| Compound | Space group | Case | Theory | Remark | Result | lab value |
|---|---|---|---|---|---|---|
| orthorhombic Ba5P4 | Cmce, no. 64 | - | MS-PBEl | - | formation energy -1.13 eV/atom | - |
| ScPtSb(100)/BaZrO3(100) heterojunction | - | - | r2SCAN+rVV10 with HSE06 band edges | - | valence offset (film less substrate) 4.25 eV; conduction offset (film less substrate) 0.35 eV | - |
| Fr2SnBi2 | Ibam | - | r2SCAN+rVV10 | - | band centre from the valence band top (filled shells, Bi 6p) -1.46 eV | - |
| Mn2NiCuSb2 | R3m | - | r2SCAN + spin-orbit coupling | - | orbital moments (spins along c, Ni) 0.019 μB; orbital moments (spins along c, Cu) 0.007 μB; orbital moments (spins along a, Ni) 0.020 μB; orbital moments (spins along a, Cu) 0.006 μB | - |
| orthorhombic Zr2AlSi2 | Immm, no. 71 | - | r²SCAN | - | plasma frequency 4.14 eV; rms Fermi velocity 5.21 ×10⁵ m/s; resistivity times mean free path 16.4 ×10⁻¹⁶ Ω m²; lowest plasma frequency 3.46 eV; highest plasma frequency 4.59 eV; resistivity times mean free path along best axis 14.5 ×10⁻¹⁶ Ω m² | - |
| orthorhombic TlInZnSiTe4 | I222, no. 23 | under uniaxial strain of +0.5% in the [100] direction | DFT-LDA | - | energy relative to the unstrained cell 0.107 meV/atom; uniaxial stress, positive in tension 0.308 GPa | - |
| AgTiO(PO4) | Pna21 | (011) surface | r²SCAN | perhaps lowered by a distortion | surface energy 0.86 J/m2 | - |
| chalcopyrite copper indium diselenide | - | Se 3d core level, reference: 2H-NbSe2, in space group 194 | r²SCAN | - | binding energy from the Fermi level 54.21 eV; binding energy shift 1.11 eV; initial state part of the shift 0.84 eV; screening part of the shift 0.27 eV | - |
| monoclinic Cs4Hg3Cd3Te6S2 | C2, no. 5 | - | r²SCAN | - | volume 37.7 Å³/atom | - |
| rhombohedral Zr3NbN4 | R-3m, no. 166 | - | r²SCAN | - | volume 11.7 Å³/atom | - |
| tetragonal BaS2 (barium disulfide) | I4/mcm, no. 140 | - | rMS-RPBEl | - | volume 28.8 Å³/atom | BaS2 (C2/c): volume 29.04 Å³/atom (diffraction) |
| MnCoZn | P3m1 | - | r²SCAN | - | site moments (Mn) 3.52 μB; site moments (Co) 1.78 μB; site moments (Zn) -0.06 μB | - |